First-principles data

When half-Heusler NbIrSn is calculated with LDA, the volume per atom is 19.2 Å³/atom.
We ran PET-OMat-S (machine-learned potential) on antifluorite Na₂S [Fm3̄m, cubic] and found that its volume per atom is 23.6 Å³/atom. Experimentally, it has a volume of 23.39 Å³/atom (diffraction).
When tetragonal MoCu intermetallic [P4/nmm, tetragonal] is calculated with LDA, the volume per atom is 13.3 Å³/atom.
When UHfTa2C4 [R-3m] is calculated with r²SCAN, the volume per atom is 12.3 Å³/atom.
We ran CHGNet 0.3.0 (machine-learned potential) on wurtzite InP [P63mc] and found that its volume per atom is 26.4 Å³/atom. Experiment gives InP (F-43m) a volume of 25.27 Å³/atom (diffraction).
We ran r²SCAN on cubic Be₂C (beryllium carbide) [Fm3̄m, cubic] (external pressure of 20 GPa) and found that its volume per atom is 6.2 Å³/atom. As measured, Be2C (Fm-3m) at ambient pressure has a volume of 6.77 Å³/atom (diffraction).
We ran r2SCAN+rVV10 on tetragonal TaGe₂ (tantalum germanide) [I4/mmm, tetragonal] and found that its volume per atom is 15.9 Å³/atom. Experimentally, TaGe2 (P6222) has a volume of 15.79 Å³/atom (diffraction).
When OsBeGe [P3212] is calculated with r²SCAN, the volume per atom is 12.2 Å³/atom.
We ran rev-vdW-DF2 on orthorhombic ordered Sn₀.₅Si₀.₅SF [Pmn2₁, orthorhombic] and found that its volume per atom is 20.5 Å³/atom.
We ran GGA-PBE on rock-salt TiN [Fm3̄m, cubic] and found that its volume per atom is 9.6 Å³/atom. When it is measured, the volume is 9.49 Å³/atom (diffraction).
When trigonal Hf(HPO₃)₂ [P3̄, trigonal] is calculated with r2SCAN+rVV10, the volume per atom is 12.2 Å³/atom.
We ran r2SCAN+rVV10 on Na2BaO [P4/nmm] and found that its volume per atom is 32.5 Å³/atom.
We ran r²SCAN on Cs2GdGaO4 [P21] and found that its volume per atom is 21.0 Å³/atom.
We ran GGA-PBEsol on SrCuF4 [I4/mcm] and found that its volume per atom is 14.0 Å³/atom. As measured, it has a volume of 14.16 Å³/atom (diffraction).
When cubic ZnSO₄ [P4̄3n, cubic] is calculated with r²SCAN, the volume per atom is 18.8 Å³/atom. In the lab, ZnSO4 (Pnma) shows a volume of 11.48 Å³/atom (diffraction).
When RuCuNb2 [P4/mmm] is calculated with PET-OMAD-S (machine-learned potential), the volume per atom is 15.1 Å³/atom.
When NaMg2Zn2Sb3 [R-3m] is calculated with r2SCAN+rVV10, the volume per atom is 26.2 Å³/atom.
When tetragonal Li₄FeSb₂ (lithium iron antimonide) [P4₂22, tetragonal] is calculated with r²SCAN, the volume per atom is 18.3 Å³/atom.
We ran GGA-PBEsol on MgZn2O3 [I-4m2] and found that its volume per atom is 11.8 Å³/atom.
We ran GGA-PBE on trigonal CdTe (cadmium telluride) [P3̄m1, trigonal] and found that its volume per atom is 37.5 Å³/atom. In the lab, CdTe (F-43m) shows a volume of 34.01 Å³/atom (diffraction).
When rock-salt TiC [Fm-3m] (+2.4% biaxial strain in the (001) plane) is calculated with GGA-PBE, the volume per atom is 10.6 Å³/atom. As measured, unstrained TiC (Fm-3m) has a volume of 10.13 Å³/atom (diffraction).
When monoclinic KSb₂ (potassium antimonide) [C2/m, monoclinic] is calculated with GGA-PBE, the volume per atom is 39.9 Å³/atom.
We ran r2SCAN+rVV10 on K3Be2F7 [C2/c] (no spin) and found that its volume per atom is 14.5 Å³/atom.
When tetragonal Sr₂Bi intermetallic [I4/mmm, tetragonal] is calculated with LDA, the volume per atom is 36.3 Å³/atom. Experimentally, it has a volume of 36.98 Å³/atom (diffraction).